## BiSeO (I4/mmm), under uniaxial strain of -1% in the [001] direction
DFT (PBEsol) results
volume: 20.1 Å^3/atom

## Ag$_{2}$CuAl$_{4}$ (R3m), -3% equibiaxial strain in (0001)
DFT (PBEsol) results
volume: 14.9 Å^3/atom

## RbLi2MnCl6 (No. 1)
r2SCAN+U+rVV10 results
volume: 23.6 Å^3/atom

## Zr$_{3}$Si$_{3}$N$_{8}$ (R$\bar{3}$m)
PBE0 results
volume: 10.8 Å^3/atom

## ST12 silicon
DFT (PBEsol) results
volume: 17.8 Å^3/atom
experiment: Si (Fd-3m): volume 20.02 Å³/atom (diffraction)

## SrIn2P2 (R-3m)
optB88-vdW results
volume: 26.8 Å^3/atom
experiment: SrIn2P2 (P63/mmc): volume 25.86 Å³/atom (90 K, diffraction)

## Sr2CmO4 (Pbam)
r2SCAN meta-GGA results
volume: 16.1 Å^3/atom

## Zr$_{2}$GeN$_{4}$ (Cmmm)
r2SCAN meta-GGA results
volume: 12.4 Å^3/atom

## MgZnO2 (P3m1), 1 + 1 superlattice
DFT (PBEsol) results
volume: 11.8 Å^3/atom

## Sc$_{2}$InGaO$_{6}$ (P$\bar{3}$m1), under uniaxial strain of -2% in the [0001] direction
MACE-MPA-0 (machine-learned potential) results
volume: 12.4 Å^3/atom

## RhAu$_{6}$Zn$_{12}$ (R$\bar{3}$m)
r2SCAN meta-GGA results
volume: 16.1 Å^3/atom

## C10H8F3LiN4O (P-1)
r2SCAN+rVV10 results
volume: 10.2 Å^3/atom